[r²SCAN+rVV10] triclinic Cs13Nb2In6As10 [P-1]: cell volume per atom = 37.1 A^3/atom [lab value: volume 36.84 Å³/atom (293 K, diffraction)]
[PET-MAD-S 1.6 (machine-learned potential)] PtPd7 [Cmmm], +3% uniaxial strain along [001]: cell volume per atom = 15.0 A^3/atom
[r²SCAN+rVV10] orthorhombic In3AlTe4 [Pmn21]: cell volume per atom = 32.7 A^3/atom
[PBEsol] orthorhombic CoVO4 [Cmmm]: cell volume per atom = 9.0 A^3/atom
[r2SCAN] W4Ge3Si5 [Cm]: cell volume per atom = 14.0 A^3/atom
[r²SCAN+rVV10] hexagonal BaSrSb2 [P-62m]: cell volume per atom = 40.0 A^3/atom
[r2SCAN] MnFeB [Cmcm]: cell volume per atom = 9.5 A^3/atom
[r2SCAN] hexagonal Y3Sc2Sn3 [P63/mcm]: cell volume per atom = 26.3 A^3/atom
[r²SCAN+rVV10] rhombohedral CuBS2 [R3c]: cell volume per atom = 17.3 A^3/atom
[r²SCAN+U] monoclinic Ca2MnAl2Si3O13 [P21/m]: cell volume per atom = 11.3 A^3/atom
[r2SCAN] YZr2N3 [I4/mmm]: cell volume per atom = 12.8 A^3/atom
[r2SCAN] Mo2PtRh [Pmm2]: cell volume per atom = 14.8 A^3/atom
[r2SCAN] tetragonal TiNbCu [P4/nmm]: cell volume per atom = 15.5 A^3/atom
[r²SCAN+rVV10] MgAl2Br8 [C2/c]: cell volume per atom = 30.3 A^3/atom
[r²SCAN+rVV10] tetragonal Sr4Sb2N [I4/mmm]: cell volume per atom = 30.9 A^3/atom
[r2SCAN] tetragonal Hf4PdCu [P4/mmm]: cell volume per atom = 18.9 A^3/atom
[LDA] rhombohedral thallium(I) oxide [R-3m]: cell volume per atom = 21.4 A^3/atom [lab value: volume 22.51 Å³/atom (diffraction)]
[r2SCAN] tetragonal Hf4RuRh3 [P4/mmm]: cell volume per atom = 17.1 A^3/atom
[r²SCAN+U+rVV10] triclinic InSn2VCl8 [P-1]: cell volume per atom = 26.6 A^3/atom
[r2SCAN] tetragonal Sn8GePb7 [P-4]: cell volume per atom = 37.4 A^3/atom
[r²SCAN+rVV10] triclinic RbBi2CuBr8 [P-1]: cell volume per atom = 34.9 A^3/atom
[MACE-MPA-0 (machine-learned potential)] Bi2GeTe4 [C2/m]: cell volume per atom = 33.8 A^3/atom [lab value: Bi2GeTe4 (R-3m): volume 29.61 Å³/atom (diffraction)]
[r2SCAN] Ca2BN2H [R-3m]: cell volume per atom = 15.6 A^3/atom [lab value: Ca2BN2H (Pnma): volume 14.04 Å³/atom (diffraction)]
[PBEsol] hexagonal Nb2Si [P-62m]: cell volume per atom = 16.1 A^3/atom
[r2SCAN] orthorhombic LiGaF4 [Cmmm]: cell volume per atom = 10.4 A^3/atom
[r2SCAN] K2BH4 [P21/m]: cell volume per atom = 21.2 A^3/atom
[r2SCAN] tetragonal Dy2MgSi2 [P4/mbm]: cell volume per atom = 21.6 A^3/atom [lab value: volume 21.36 Å³/atom (diffraction)]
[vdW-DF-C09] 2H-WS2 [P63/mmc], at 1.5 GPa: cell volume per atom = 17.0 A^3/atom [lab value: WS2 (P63/mmc) at ambient pressure: volume 17.68 Å³/atom (diffraction)]
[LDA] rhombohedral gallium(II) sulfide [R-3m]: cell volume per atom = 20.6 A^3/atom [lab value: GaS (P63/mmc): volume 21.57 Å³/atom (diffraction)]
[SOGGA] InGaSb2 [P-4m2], 3 + 3 superlattice: cell volume per atom = 31.3 A^3/atom
[PBEsol] AlB2-type WB2 [P6/mmm]: cell volume per atom = 8.7 A^3/atom [lab value: volume 8.03 Å³/atom (diffraction)]
[r2SCAN] Y2Pt2S7 [Fd-3m]: cell volume per atom = 20.5 A^3/atom